At the r2SCAN meta-GGA level, BiCsF6Pb (Cmcm) shows a density of 6.52 g/cm³, an energy above competing phases of 24 meV/atom and a cohesive energy of 3.90 eV/atom.

At the r2SCAN, of the electrons alone, at long wavelengths level, Cs2P3 (Fmmm) shows a birefringence of 0.222 and a refractive index of 2.128.

At the GGA-PBEsol level, MgSiO3 (R-3c) shows a lowest optical phonon at the zone centre (negative if imaginary) of 76.28 cm⁻¹, a mean electronic relative permittivity of 3.288, a long-wavelength refractive index (mean over directions) of 1.813 and a birefringence (extraordinary less ordinary index) of 0.004. Experimentally, MgSiO3 (Pbca) has an electronic permittivity of 2.76 (along a, 60 K, polarised infrared reflectance). Experimentally, MgSiO3 (clinoenstatite) has a refractive index of 1.66 (at 589 nm, single listed index). Experimentally, MgSiO3 (enstatite, Pbca) has a size of the birefringence of 0.009 (single crystal, at 589 nm, natural gem mineral).

At the r2SCAN meta-GGA level, F6LuNa3 (Cm) shows an electronic permittivity of 2.02.